When Mg2Pb (Fm-3m, Z = 4, 293 K, diffraction) is measured, the unit-cell volume is 316.5 Å³.
When Fe2O3 (R-3c, hexagonal axes, Z = 6, diffraction) is measured, the unit-cell volume is 300.7 Å³.
When TiSi2 (Fddd, 24 atoms per cell, diffraction) is measured, the unit-cell volume is 339.4 Å³.
When N2TeSeSCl2 (Pbca, Z = 8, diffraction) is measured, the unit-cell volume is 1337 Å³.
When Fe2TiO4 (ulvaspinel, Fd-3m, 56 atoms per cell) is measured, the unit-cell volume is 620.4 Å³.
Researchers measured VO (rock salt, Fm-3m, Z = 4, nominal composition, highly nonstoichiometric oxide) and found that its unit-cell volume is 67.07 Å³.
Researchers measured C12H8CoN10 (C2/m, Z = 2, 293 K, diffraction) and found that its unit-cell volume is 757.1 Å³.
When Li8TeN2 (tetragonal, I41md, Z = 4) is measured, the unit-cell volume is 497.2 Å³.